crystal & space group & case & measured & method & bulk elastic modulus [GPa] \\
\hline
ZrNbC & No. 160 & - & - & DFT-PBEsol & 171 \\
Mg2ZnTe3 & No. 119 & - & - & DFT-PBEsol & 40 \\
B1 MgO & - & - & bulk modulus = 160 GPa (NaCl-type cubic, powder, 300 K, synchrotron XRD in diamond-anvil cell) & DFT-PBE & 150 \\
MnCoAs & No. 62 & - & - & DFT-r2SCAN & 91 \\
In2AlAs2Sb & I-4m2 & - & - & DFT-PBEsol & 54 \\
VReO6 & No. 1 & - & - & r2SCAN+rVV10 & 62 \\
RhAl3 & No. 221 & - & - & DFT-PBEsol & 147 \\
tetragonal PtS & - & under an applied pressure of 2.5 GPa & - & PET-OMAD-S (machine-learned potential) & 147 \\
WCoP & No. 62 & - & - & DFT-r2SCAN & 290 \\
C & No. 227 & - & bulk modulus = 443 GPa (diamond, polycrystal, CVD diamond) & DFT-PBEsol & 451 \\
ZrTaB2 & No. 123 & - & - & DFT-PBEsol & 215 \\
rock salt TiC & No. 225 & - & bulk modulus = 240.1 GPa & DFT-PBEsol & 267 \\
rhombohedral LiNbO3 & No. 161 & under an applied pressure of 16 GPa & LiNbO3 (trigonal, R3c) at ambient pressure: bulk modulus = 117.38 GPa (single crystal, 298 K, Hill average of single-crystal constants, adiabatic, ultrasonic pulse) & PET-OMAD-S (machine-learned potential) & 169 \\
CrNiAs & No. 189 & spin polarisation off & - & DFT-PBE & 191 \\
MgZnAl4O8 & F-43m & - & - & rigid-ion Morse (force field) & 219 \\
BaGa4Sn & No. 156 & - & - & SevenNet-0 (machine-learned potential) & 34 \\
KSm2Hg2Tl & No. 123 & - & - & DFT-r2SCAN & 36 \\
half-Heusler LiZnN & - & - & - & DFT-PBEsol & 126 \\
half-Heusler LiZnP & - & under an applied pressure of 12 GPa & - & DFT-PBEsol & 118 \\
SrCaN2 & C2/m & - & - & DFT-r2SCAN & 55 \\
Ag3Pb & Pm-3m & - & - & PET-OMAD-S (machine-learned potential) & 77 \\
Ga2AsBi & No. 156 & - & - & DFT-PBE & 45 \\
Ti3Re3GeSi2 & P-62m & - & - & DFT-r2SCAN & 230 \\
GdCuSb2 & No. 129 & - & - & DFT-r2SCAN & 74 \\
Ga2AlNAs2 & No. 119 & - & - & DFT-PBEsol & 91 \\
EuCl2 & No. 62 & - & - & r2SCAN+rVV10 & 42 \\
Sc3Pd3GeAs2 & P-62m & - & - & DFT-r2SCAN & 131 \\
Sr2LaAlO5 & No. 140 & - & - & DFT-r2SCAN & 114 \\
FeSi-type OsSi & - & - & - & DFT-PBEsol & 233 \\
GaAl2N2As & I-4m2 & - & - & PET-OMAD-S (machine-learned potential) & 129 \\
Y2HgO2Cl4 & No. 4 & - & - & DFT-r2SCAN & 20 \\
rock salt CaO & - & under an applied pressure of 8 GPa & CaO (Fm-3m) at ambient pressure: bulk modulus = 111.2 GPa (powder) & PET-OMAD-S (machine-learned potential) & 145 \\